Calculated properties

According to GGA-PBEsol, bcc lithium metal (+1.6% isotropic strain within the (001) plane) has a cell volume per atom of 20.2 Å³ per atom. When unstrained Li (Im-3m) is measured, the volume is 21.63 Å³/atom (293 K, diffraction).
At the PET-OMat-S (machine-learned potential) level, Ga6P2NAs3 [P31m] shows a cell volume per atom of 20.4 Å³ per atom.
According to r²SCAN, Rb4WRe2O12 [P-3m1] has a cell volume per atom of 19.6 Å³ per atom.
According to MACE-MPA-0 (machine-learned potential), shandite-type Ni$_{3}$Sn$_{2}$S$_{2}$ [R$\bar{3}$m, no. 166] (uniaxial strain ∥ [0001]: -1.2%) has a cell volume per atom of 16.4 Å³ per atom. Measurements on unstrained Ni3Sn2S2 (R-3m) find a volume of 16.19 Å³/atom (diffraction).
At the GFN1-xTB (tight binding) level, zinc-blende BP [F-43m] (-0.5% uniaxial strain along [110]) shows a cell volume per atom of 11.9 Å³ per atom. Experiment gives unstrained BP (F-43m) a volume of 11.68 Å³/atom (diffraction).
At the MACE-MPA-0+D3(BJ) (machine-learned potential) level, CdBe$_{4}$STe$_{4}$ [Imm2, no. 44] shows a cell volume per atom of 22.5 Å³ per atom.
At the GGA-PBEsol level, ZnN$_{2}$H$_{4}$Se [P2$_{1}$, no. 4] shows a cell volume per atom of 11.0 Å³ per atom.
According to GGA-PBEsol, TiRhAl$_{2}$ [P3m1, no. 156] has a cell volume per atom of 15.2 Å³ per atom.
According to r²SCAN+rVV10, CsNaPdSb$_{2}$ [Cmcm, no. 63] has a cell volume per atom of 31.4 Å³ per atom.
At the rev-vdW-DF2 level, WSiC2 [P3m1] shows a cell volume per atom of 11.6 Å³ per atom.
At the r²SCAN level, Tl$_{3}$ScCl$_{6}$ [Fm$\bar{3}$m, no. 225] shows a cell volume per atom of 32.5 Å³ per atom.
At the PET-MAD-S 1.6 (machine-learned potential) level, magnesium antimonide [P$\bar{3}$m1, no. 164] shows a cell volume per atom of 26.1 Å³ per atom. Measurements on it find a volume of 26.18 Å³/atom (diffraction).
At the r²SCAN+rVV10 level, MnBrCl [Pmmn] shows a cell volume per atom of 27.6 Å³ per atom.
According to r²SCAN, CeAgSb$_{2}$ [P4/nmm, no. 129] has a cell volume per atom of 26.1 Å³ per atom. Experiment gives it a volume of 25.53 Å³/atom (diffraction).
According to LDA, antifluorite sodium selenide [Fm$\bar{3}$m, no. 225] has a cell volume per atom of 24.4 Å³ per atom. Experimentally, it has a volume of 26.31 Å³/atom (diffraction).
At the GGA-PBE level, Ta [Im-3m] shows a cell volume per atom of 18.3 Å³ per atom. In the lab, Ta (Im-3m) shows a volume of 18.06 Å³/atom (diffraction).
At the r²SCAN+rVV10 level, Cd$_{4}$PCl$_{5}$ [C2/m, no. 12] shows a cell volume per atom of 23.5 Å³ per atom.
According to GGA-PBE, Na$_{5}$GaSe$_{4}$ [P2$_{1}$/m, no. 11] has a cell volume per atom of 26.2 Å³ per atom.
According to GGA-PBEsol, GaAlP$_{2}$ [P3m1, no. 156] has a cell volume per atom of 20.3 Å³ per atom.
At the HSE06 level, BiScO3 [C2/c] shows a cell volume per atom of 13.8 Å³ per atom. Measurements on BiScO3 (C2) find a volume of 13.73 Å³/atom (diffraction).
At the GGA-PBEsol level, LuBi$_{2}$O$_{4}$Br [P4/mmm, no. 123] shows a cell volume per atom of 16.7 Å³ per atom. Experimentally, it has a volume of 16.82 Å³/atom (diffraction).
According to r²SCAN+rVV10, antifluorite rubidium telluride [Fm$\bar{3}$m, no. 225] has a cell volume per atom of 50.7 Å³ per atom.
At the GGA-PBEsol level, TiWN [P3m1, no. 156] shows a cell volume per atom of 11.9 Å³ per atom.
At the r²SCAN level, LaCrF$_{6}$ [R$\bar{3}$, no. 148] shows a cell volume per atom of 11.8 Å³ per atom.
According to HSE06, KB$_{2}$AsO$_{6}$ [Cc, no. 9] has a cell volume per atom of 10.9 Å³ per atom.
At the r²SCAN level, Y2CoRhB4 [Pmn21] shows a cell volume per atom of 12.0 Å³ per atom.
At the r²SCAN level, Na$_{3}$TiOF$_{5}$ [P2$_{1}$, no. 4] shows a cell volume per atom of 12.5 Å³ per atom.
At the GGA-PBEsol level, La$_{2}$ScInO$_{6}$ [P2$_{1}$/c, no. 14] shows a cell volume per atom of 13.5 Å³ per atom.
At the PBEsol+D3(BJ) level, B3 zinc(II) oxide (uniaxial strain ∥ [111]: -4.5%) shows a cell volume per atom of 11.4 Å³ per atom. Measurements on unstrained ZnO (P63mc) find a volume of 11.90 Å³/atom (298 K, diffraction).
According to EAM (force field), face-centered cubic elemental silver (-0.75% isotropic strain within the (001) plane) has a cell volume per atom of 17.0 Å³ per atom. Experiment gives unstrained Ag (Fm-3m) a volume of 17.06 Å³/atom (diffraction).
According to LDA, rock-salt LaP [Fm-3m] has a cell volume per atom of 26.2 Å³ per atom. Experiment gives LaP (Fm-3m) a volume of 27.18 Å³/atom (diffraction).
At the r²SCAN level, Na3Al3(BO3)4 [I-43d] shows a cell volume per atom of 14.1 Å³ per atom.